DFT results

According to r2SCAN+rVV10, the cubic InP(100)/trigonal CaMg2N2(0001) interface has a work of interfacial separation of 1.03 J/m2, a shortest nearest-neighbour distance across the interface of 2.19 Å and an interfacial dipole shift of 1.68 eV.
At the r2SCAN+U level, AlFeLa2O6 (R-3) shows an EFG Vzz (La) of 7.10 ×10²¹ V/m², an asymmetry parameter of the electric field gradient at La of 0.00, an absolute value of eQV_zz/h at the lanthanum nucleus of 35.4 MHz, a highest nuclear quadrupole resonance frequency of lanthanum of 7.58 MHz, an EFG Vzz (Fe) of 0.76 ×10²¹ V/m² and an asymmetry parameter of the electric field gradient at Fe of 0.02.
According to r2SCAN with HSE06 band edges, N on O's site in Ba2Y(CO3)2F3 (Pbcn) (site 8d at 0.2 0.12 0.86) has a PL band width W(300 K) for electron capture by the 0 state of 0.85 eV.
At the r2SCAN level, InTa2N2 (Amm2) shows an average volume per atom of 14.2 Å³/atom.
According to r2SCAN, beta-SrSi2 has an average vacancy-set energy of 1.09 eV.
At the r2SCAN level, ZnAg2Ba (R-3m) shows a Re(ε) at 633 nm of -11 and an imaginary dielectric function ε2(633 nm) of 7.8.
According to r2SCAN, In13Mg3 (P4/mmm) has a stiffness matrix element C11 of 57.5 GPa, a stiffness matrix element C12 of 35.8 GPa, a stiffness matrix element C13 of 40.4 GPa, a stiffness matrix element C33 of 50.2 GPa, a stiffness matrix element C44 of 7.5 GPa and a stiffness matrix element C66 of 10.7 GPa.
According to r2SCAN, Zn4MoTi5 (P4/mmm) has a shear modulus of 51.6 GPa, a Young's modulus (Y) of 136 GPa, a Poisson's ratio of 0.32, a density ρ of 6.37 g/cc, a modulus of hydrostatic compression of 124 GPa and a universal anisotropy factor AU of 1.0.
According to r2SCAN, SrAl2O4 (P63) (at 600 K) has a κph ∥ a of 1.3 W/mK, a κL,b of 1.3 W/mK and a phonon thermal conductivity parallel to c of 1.7 W/mK.
At the LDA+U level, CuC2N3 (Cmcm) shows a one-third of the trace of the high-frequency dielectric tensor of 4.044 and a long-wavelength refractive index n∞ averaged over polarisation directions of 2.011.
According to r2SCAN+rVV10, the orthorhombic Si2CN4(100)/rhombohedral GeTe(11-20) interface has a work of interfacial separation of 0.63 J/m2, a shortest nearest-neighbour distance across the interface of 1.91 Å and an interfacial dipole shift of 0.96 eV.
According to PET-OMAD-S (machine-learned potential), CuAg3 (P4/mmm) has a ΔEf of 0.05 eV per atom.
According to r2SCAN, AcFrF4 (P4/mmm) has a linear pressure coefficient of Eg of 53.8 meV/GPa, a theoretical change in band gap per unit volumetric strain of -2.70 eV, a theoretical aV (lowest direct gap) of -3.80 eV and a modulus of hydrostatic compression of 50.1 GPa.
According to r2SCAN, Pd2SrAs2 (I4/mmm) has a Pd 4d PDOS per atom integrated over occupied states of 9.3, a mean energy of the filled palladium 4d states measured from the Fermi level of -3.21 eV, an As 4s PDOS per atom integrated over occupied states of 1.7, a mean energy of the filled arsenic 4s states measured from the Fermi level of -11.24 eV, an As 4p PDOS per atom integrated over occupied states of 3.8 and a mean energy of the filled arsenic 4p states measured from the Fermi level of -3.54 eV.
At the r2SCAN+SOC level, CuBaAs (P-6m2) (remark: The undoped crystal's own electrons and holes change the coefficient by 10 μV/K or more up to 10¹⁸ per cm³ at 300 K, up to 10¹⁹ at 600 K and up to 10²⁰ at 900 K, and the second set's often at heavier doping and lower temperature too. Those values hang on the gap, and on giving electrons and holes the same relaxation time. r2SCAN usually makes a gap too narrow. HSE06 gives these bands a gap of 0.55 eV) shows a carrier concentration n = p in the undoped material at 300 K of 2.3e+18 cm⁻³, a carrier concentration n = p in the undoped material at 600 K of 2.9e+19 cm⁻³ and a carrier concentration n = p in the undoped material at 900 K of 8.9e+19 cm⁻³.
According to r2SCAN+rVV10, AmCsSe2 (R-3m) has a ratio of absorption cross-section to particle volume for a small sphere suspended in water at wavelengths of 400 to 700 nm of 7.7 μm²/μm³.
According to r2SCAN shifted to the HSE06 gap, BiPO4 (Pmn21) has a photon energy hν at the 1 per micron onset of direct absorption of 4.91 eV, a theoretical excess of the optical onset over the energy gap of 0.15 eV, a photon energy hν at the 10 per micron onset of direct absorption of 5.17 eV, a direct optical absorption coefficient α at λ = 589 nm of 0.00 per μm and an ideal PCE at 0.5 μm absorber thickness (direct transitions only) of 0.0 %.
At the r2SCAN level, Sc4RuCu3 (P4/mmm) shows an ε2 at 0.5 eV excluding the intraband (Drude) term of 46, an ε2 at 0.75 eV excluding the intraband (Drude) term of 20, an ε2 at 1 eV excluding the intraband (Drude) term of 13, an ε2 at 1.25 eV excluding the intraband (Drude) term of 13, an ε2 at 1.5 eV excluding the intraband (Drude) term of 14 and an ε2 at 2 eV excluding the intraband (Drude) term of 11.
According to r2SCAN+SOC, electrons in Sr4CaO5 (I4/m) has a thermoelectric power (TEP) at 300 K with doping of 1e+18 per cubic centimetre of -521 μV K⁻¹, a thermoelectric power (TEP) at 300 K with doping of 1e+19 per cubic centimetre of -325 μV K⁻¹, a thermoelectric power (TEP) at 300 K with doping of 1e+20 per cubic centimetre of -144 μV K⁻¹ and a thermoelectric power (TEP) at 300 K with doping of 1e+21 per cubic centimetre of -36 μV K⁻¹.
At the r2SCAN+rVV10 level, monoclinic WNiO4 (-2% biaxial strain parallel to (001)) (remark: not the ground state) shows a largest single-site spin moment (m_max) of 1.655 μ_B, a ΔE vs. the undeformed cell of 8.470 meV atom⁻¹ and a mean in-plane stress σ∥ (positive = tensile) of -6.631 GPa. When unstrained WNiO4 (P2/c) is measured, the ordered moment is 2.25 μB (single crystal, for Ni, single-crystal neutron diffraction).
At the r2SCAN+rVV10 level, Ba2PoF2 (I4/mmm) shows a Ba 5p PDOS per atom integrated over occupied states of 6.0, a centre of gravity of the occupied Ba 5p states with respect to the top of the valence band of -12.85 eV, a Po 6p PDOS per atom integrated over occupied states of 5.3, a centre of gravity of the occupied Po 6p states with respect to the top of the valence band of -1.08 eV, a F 2p PDOS per atom integrated over occupied states of 5.7 and a centre of gravity of the occupied F 2p states with respect to the top of the valence band of -5.41 eV.
According to r2SCAN, inverse spinel SnMg2O4 (Imma) has a shear modulus of 75 GPa and a Young's modulus (Y) of 192 GPa.
According to r2SCAN+rVV10, SeO2 (P212121) (at a temperature of 300 K) has a phonon frequency below which 50% of the heat is carried of 49 cm^-1 and a phonon frequency below which 90% of the heat is carried of 349 cm^-1.
According to r2SCAN, Sn5STe4 (Imm2) (at 2 GPa) has an average volume per atom of 30.1 Å³/atom.
According to r2SCAN+rVV10 with HSE06 band edges, P63/mmc Ti(0001) on Fm-3m NiO(100) (remark: this method failed a lab check: a barrier's change between two metals on one substrate) has an n-type SBH of 1.96 eV and a p-type SBH of 2.66 eV.
At the r2SCAN level, La2RuCuZn (P21/m) shows a theoretical VBM–CBM gap of 0.00 eV.
At the r2SCAN level, InCo6Sc12 (Im-3) shows a number of interstitial electrons per formula unit of 1.09.
At the HSE06 level, HgMgSi2P4 (I-4) shows a theoretical direct gap Eg^dir of 2.19 eV.
At the r2SCAN level, InCu2La2 (P4/mbm) shows a superconducting energy gap of 0.32 meV, a relative variation of the superconducting energy gap Δ of 29 %, a London length λL of 76 nm, a superconducting coherence length of 150 nm, an electronic specific heat coefficient γ including electron-phonon enhancement of 14 mJ/(K² mol of formula units) and a D(EF) including both spins of 0.69 per eV per atom.
According to r2SCAN, PbO2 (Pnma) has a shear modulus of 41 GPa and a Young's modulus (Y) of 110 GPa.
According to r2SCAN+rVV10, BaP3 (C2/m) (at a temperature of 600 K) has a single-grain lattice thermal conductivity κl (a axis, 100 nm grain) of 1.0 W/mK, an intragranular κ_lat along the b axis (grain size 100 nm) of 0.94 W/mK and a c-axis κph within one 100 nm crystallite of 1.3 W/mK.
According to r2SCAN+rVV10, BiInZr (P4/nmm) has a ΔEf of -0.32 eV per atom.